First-principles data

Q: What does r2SCAN give for MgAl2S4 (Fd-3m)?
A: The atomic volume is 18.9 Å3/atom.
In experiments on MgAl2S4 (Pnma), the volume is 19.10 Å³/atom (diffraction).

Q: What does SOGGA11 give for B4 MgSe ((10-10) biaxial strain, ε = +2.4%)?
A: The elastic strain energy is 4.909 meV per atom and the mean in-plane stress (negative in compression) is 1.254 GPa.